Values from experiment

[experimental] Ba2ErSbO6 (cubic double perovskite, Fm-3m, 40 atoms per cell): cell volume = 590.7 Å³
[experimental] H8C2SNCl (P21/c, 52 atoms per cell, 173 K, diffraction): cell volume = 560.6 Å³
[experimental] Y2CuO4 (I4/mmm, Z = 2, powder, X-ray diffraction): cell volume = 174.6 Å³
[experimental] RbI (NaCl structure, Fm-3m, 8 atoms per cell, 300 K): cell volume = 395.8 Å³
[experimental] Pr2Zr2O7 (cubic pyrochlore, Fd-3m, 88 atoms per cell, 300 K, powder X-ray diffraction): cell volume = 1228 Å³
[experimental] Th3As4 (I-43d, 28 atoms per cell): cell volume = 691.3 Å³
[experimental] LuInCu2 (Fm-3m, 16 atoms per cell, diffraction): cell volume = 275.8 Å³
[experimental] Nb3Os (A15, Pm-3n, Z = 2): cell volume = 134.3 Å³
[experimental] AgIrF7 (Pnma, Z = 4, diffraction): cell volume = 552.7 Å³
[experimental] TlPF6 (KPF6 type, cubic, Pa-3, 32 atoms per cell, X-ray diffraction): cell volume = 500.6 Å³
[experimental] Hf (α, hP2, P63/mmc, 2 atoms per cell, 298 K): cell volume = 44.64 Å³
[experimental] H10C5N2Cl2 (Pnma, 76 atoms per cell, 173 K, diffraction): cell volume = 767.9 Å³
[experimental] Lu2C3N6 (R32, hexagonal axes, Z = 3, 293 K, diffraction): cell volume = 500.3 Å³
[experimental] Ba2TiSi2O8 (fresnoite, P4bm, Z = 2, single crystal, X-ray diffraction): cell volume = 378.1 Å³
[experimental] C14H16O2S (P-1, Z = 2, 180 K, diffraction): cell volume = 636.8 Å³
[experimental] BaCu2Se2 (I4/mmm, Z = 2, diffraction): cell volume = 215.2 Å³
[experimental] NdTeBrO3 (P4/nmm, Z = 4, 293 K, diffraction): cell volume = 445.1 Å³
[experimental] NiO (rock salt, Fm-3m, Z = 4): cell volume = 73.09 Å³
[experimental] Mn3P (Fe3P type, I-4, 32 atoms per cell): cell volume = 388.5 Å³
[experimental] ScZnPt (Cmcm, Z = 4, single crystal, single-crystal X-ray diffraction): cell volume = 204.4 Å³
[experimental] LaTe3 (Cmcm, 16 atoms per cell, powder XRD): cell volume = 509.1 Å³
[experimental] V5O9 (P-1, 28 atoms per cell, diffraction): cell volume = 279.7 Å³
[experimental] NiCo2S4 (Fd-3m, Z = 8, X-ray powder diffraction): cell volume = 827.2 Å³
[experimental] SrBi3 (Pm-3m, 4 atoms per cell, fast-scan powder XRD): cell volume = 128.8 Å³